Simulation summary

| compound | space group | case | functional | result | observed |
|---|---|---|---|---|---|
| ZrTe2 (zirconium(IV) telluride) | P63mc, no. 186 | - | r2SCAN+rVV10 | energy above the hull (EAH) 9 meV atom⁻¹; energy of cohesion 4.71 eV per atom; DOS at the Fermi level 0.21 per eV per atom; γ_bare 1.53 mJ/(mol K²); ρ 6.06 g/cm3; formation energy with SOC -1.044 eV per atom | ZrTe2 (P-3m1): cohesive energy 4.58 eV per atom (heats of formation), density 6.38 g/cm³, formation enthalpy -294.1 kJ/mol, or -1.016 eV/atom (powder, 298.15 K, fluorine combustion calorimetry) |
| ZrTa2 | P63/mmc, no. 194 | - | r2SCAN | energy above the hull (EAH) 62 meV atom⁻¹; energy of cohesion 7.15 eV per atom; DOS at the Fermi level 1.54 per eV per atom; γ_bare 10.86 mJ/(mol K²); ρ 12.51 g/cm3; formation energy with SOC 0.050 eV per atom | - |
| NiNb2S6 | C2/m, no. 12 | two-dimensional (2D) nanosheet, 1 layer | PBEsol+DMFT | Sommerfeld coefficient γ 4.734 mJ/(mol K²) | - |
| CuHg2GaS4 | I-4 | - | PBEsol | wavenumber of the lowest-lying optical phonon at the Brillouin zone centre (negative if imaginary) 36.64 cm⁻¹; average linear thermal expansion coefficient at room temperature 5.992 10⁻⁶/K; mode-averaged Grüneisen parameter at room temperature 0.726; Cp at room temperature 184.48 J/(mol K); entropy at 298.15 K 289.76 J/(mol K) | - |
| Sc3Mg4Al | Immm, no. 71 | - | r2SCAN | energy above the hull (EAH) 29 meV atom⁻¹; energy of cohesion 2.95 eV per atom; DOS at the Fermi level 0.68 per eV per atom; γ_bare 12.88 mJ/(mol K²); ρ 2.45 g/cm3 | - |
| TaBO4 (tantalum orthoborate) | I41/amd, no. 141 | - | harmonic phonons in HSE06 (as a correction to r2SCAN's) | ω_upper/ω_lower of the lowest phonon gap (HSE06, 1 if none) 1.05; HSE06 zero-point energy 103.0 meV atom⁻¹; lattice vibrational entropy at 298 K from HSE06 harmonic phonons 69.0 J/(mol K); lattice heat capacity at 298 K from HSE06 harmonic phonons 87.6 J/(mol K) | - |
| Ba4UN4 | C2/m, no. 12 | - | r2SCAN+rVV10 | energy above the hull (EAH) 0.0 meV atom⁻¹; energy of cohesion 4.87 eV per atom; DOS at the Fermi level 0.30 per eV per atom; γ_bare 6.48 mJ/(mol K²); ρ 5.96 g/cm3; formation energy with SOC -1.105 eV per atom | - |
| V3Cr | R-3m, no. 166 | - | r2SCAN | energy above the hull (EAH) 13 meV atom⁻¹; energy of cohesion 4.36 eV per atom; DOS at the Fermi level 0.81 per eV per atom; γ_bare 7.64 mJ/(mol K²); ρ 6.52 g/cm3 | - |
| PtAu2Zn | P4/mmm, no. 123 | - | r2SCAN | energy above the hull (EAH) 60 meV atom⁻¹; energy of cohesion 3.76 eV per atom; DOS at the Fermi level 0.17 per eV per atom; γ_bare 1.56 mJ/(mol K²); ρ 17.1 g/cm3; formation energy with SOC -0.255 eV per atom | - |
| Rh5PdGa4 | P4/mmm, no. 123 | - | r2SCAN | energy above the hull (EAH) 35 meV atom⁻¹; energy of cohesion 4.84 eV per atom; DOS at the Fermi level 0.56 per eV per atom; γ_bare 13.1 mJ/(mol K²); ρ 10.85 g/cm3 | - |
| Mg3In4Sn | C2/m | - | r2SCAN | energy above the hull (EAH) 63 meV atom⁻¹; energy of cohesion 2.33 eV per atom; DOS at the Fermi level 0.39 per eV per atom; γ_bare 7.36 mJ/(mol K²); ρ 5.68 g/cm3; formation energy with SOC -0.078 eV per atom | - |
| CoFe | C2/m | - | PBEsol+DMFT | Sommerfeld coefficient γ 14.762 mJ/(mol K²) | - |
| Mg6Pd10Cu | P-31m, no. 162 | - | r2SCAN | energy above the hull (EAH) 104 meV atom⁻¹; energy of cohesion 3.74 eV per atom; DOS at the Fermi level 0.30 per eV per atom; γ_bare 12.1 mJ/(mol K²); ρ 8.02 g/cm3 | - |
| NpPd2Si2 | I4/mmm | - | r2SCAN | energy above the hull (EAH) 0.0 meV atom⁻¹; energy of cohesion 5.22 eV per atom; DOS at the Fermi level 0.56 per eV per atom; γ_bare 6.55 mJ/(mol K²); ρ 9.65 g/cm3; formation energy with SOC -0.813 eV per atom | - |
| NbRh3In2 | P4/mmm | - | r2SCAN | energy above the hull (EAH) 43 meV atom⁻¹; energy of cohesion 5.08 eV per atom; DOS at the Fermi level 0.51 per eV per atom; γ_bare 7.20 mJ/(mol K²); ρ 10.78 g/cm3 | - |
| Ba3TaTi2O9 | P-3m1, no. 164 | - | PBEsol+DMFT | Sommerfeld coefficient γ 13.95 mJ/(mol K²) | - |